- SnSb (Fm-3m, 8 atoms per cell, diffraction): cell volume V (measured) 230.3 Å³, or 28.79 Å³ per atom
- Na2B5H5O11 (Pna21, 92 atoms per cell, 293 K, diffraction): cell volume V (measured) 869.7 Å³, or 9.45 Å³ per atom
- Sm2Fe3Si5 (Sc2Fe3Si5 type, P4/mnc, 40 atoms per cell): cell volume V (measured) 608.4 Å³, or 15.21 Å³ per atom
- HfCr2 (C15, Fd-3m, Z = 8): cell volume V (measured) 364 Å³, or 15.17 Å³ per atom
- SrCoO3 (2H-BaNiO3 type, P63/mmc, 10 atoms per cell): cell volume V (measured) 109.5 Å³, or 10.95 Å³ per atom
- (NH4)2SnCl6 (K2PtCl6 type, Fm-3m, 68 atoms per cell): cell volume V (measured) 1012 Å³, or 14.88 Å³ per atom
- Eu3S4 (Th3P4 type, I-43d, Z = 4): cell volume V (measured) 621.5 Å³, or 22.20 Å³ per atom
- Ba2MnF6 (tetragonal, Bi2NbO5F type, I4/mmm, 18 atoms per cell, quenched from 10 kbar and 700 C): cell volume V (measured) 288.9 Å³, or 16.05 Å³ per atom